Simulation summary

r²SCAN+U gives triclinic Cr1 Mn1 O12 V4 [P1] an electron effective mass mn* (density of states) of 11 mₑ, an effective density of states for electrons at room temperature of 9.1e+20 per cm³, an energy separation to the next conduction band of the same spin of 0.12 eV, an effective hole mass of 3.1 mₑ, an effective hole mass for density of states calculations of 3.5 mₑ and a valence-band effective DOS at room temperature of 1.6e+20 per cm³.
r²SCAN+rVV10 predicts that Rb2Pb2Te3 [I213] has a shear elastic modulus of 11 GPa and an E of 26 GPa.
Stillinger-Weber (force field) gives monoclinic ordered HgS0.6Se0.4 [C2] a V/N of 26.3 Å³/atom.
r²SCAN+rVV10 gives rhombohedral ZnTiF6·6H2O [R-3] an energy above the convex hull of 0.0 meV per atom, an atomisation energy per atom of 3.97 eV atom⁻¹ and a density ρ of 2.23 g/cm³.
DFT (r2SCAN) predicts that cubic Co1 Ga1 Rh1 Ta1 [F-43m] has a V/N of 14.1 Å³/atom.
DFT (r2SCAN) gives orthorhombic La1 Pt1 Si2 [Cmcm] an electron–phonon coupling constant λ of 0.36, a percentage of the electron-phonon coupling constant λ from the three lowest branches of 16 %, a superconducting transition temperature of 0.14 K, an anisotropic superconducting transition temperature of 0.16 K, a critical temperature Tc estimated with McMillan's equation of 0.17 K and an Allen-Dynes superconducting critical temperature of 0.17 K.
SevenNet-0 (machine-learned potential) gives tetragonal C4 Sc4 Zr1 [I4/m] a min. optical phonon freq. at Γ (imag. as negative) of 136.4 cm-1.
a hybrid's calculation of manganese's light (HSE06 ΔSCF on r²SCAN+U's structure, scaled to measurement) predicts that rhombohedral Ge1 O6 Ti1 Zn2 [R3] has a Mn²⁺ emission energy of 1.89 eV.
DFT (r2SCAN) gives trigonal Ba1 Ir1 O6 Rh1 [P312] (absolute temperature 300 K) a frequency ω at which the normalized cumulative κL reaches 50% of 57 cm-1 and a frequency ω at which the normalized cumulative κL reaches 90% of 231 cm-1.
DFT (r2SCAN) gives orthorhombic O4 Sb1 Sn1 [Cmmm] a mean net atomic charge of Sn from Bader analysis of 2.56 e, a mean net atomic charge of Sb from Bader analysis of 2.60 e and a mean net atomic charge of O from Bader analysis of -1.29 e.
r²SCAN+rVV10 predicts that monoclinic Ba2 K3 Np1 S6 [C2/m] has a spacing between the uppermost valence band and the next one of like spin of 0.23 eV.
Eliashberg theory (on r²SCAN's linear response, with PBEsol's spin-orbit correction) gives tetragonal Pb1 Rh2 Th2 [P4/mbm] a λ × mean-squared phonon energy of 46.8 meV² and a logarithmic moment ω_log of the Eliashberg spectral function at the r2SCAN level, after any spin-orbit correction of 8.5 meV.
r²SCAN+rVV10 with HSE06 band edges gives S vacancy in Cd2SeS [P3m1] (remark: further charges may be stable) an E_ZPL (hole capture, initial charge +1) of 1.31 eV and a crossing-point barrier for nonradiative multiphonon hole capture by the center in charge state +1 of 0.00 eV.
r²SCAN with HSE06 band edges gives a nitrogen-on-oxygen antisite defect in triclinic N2 O1 Sr1 W1 [P1] (at (0.77, 0.72, 0.27), Wyckoff 1a) an unpaired electron number in the q = +2 state of 1, an unpaired electron number in the q = +1 state of 0.00 and an unpaired electron number in the q = -1 state of 0.00.
r²SCAN+U gives PrNiO3 perovskite [Pnma] an imaginary part of the interband dielectric function at 3 eV of 2.9 and an imaginary part of the interband dielectric function at 5 eV of 1.2.
r²SCAN+rVV10 gives MgAl2Te4 [I-4] (at 600 K) a third- to second-order force ratio F3/F2 in percent at classical thermal displacements of 26, a percentage of the inverse lifetime of heat-carrying phonons due to four-phonon collisions of 16 and a 100 × κC/(κP + κC) of 3.